DFT results

## RbMnPO4 (No. 33)
r²SCAN+U results
mean atomic volume: 16.1 A^3/atom

## NaMgGe (No. 129)
optB88-vdW results
mean atomic volume: 23.9 A^3/atom

## beta-tin (No. 141)
DFT (r2SCAN) results
mean atomic volume: 27.6 A^3/atom
measured: volume 27.06 Å³/atom (298 K, diffraction)

## Y2Rh5B2 (Pbam)
DFT (r2SCAN) results
mean atomic volume: 15.2 A^3/atom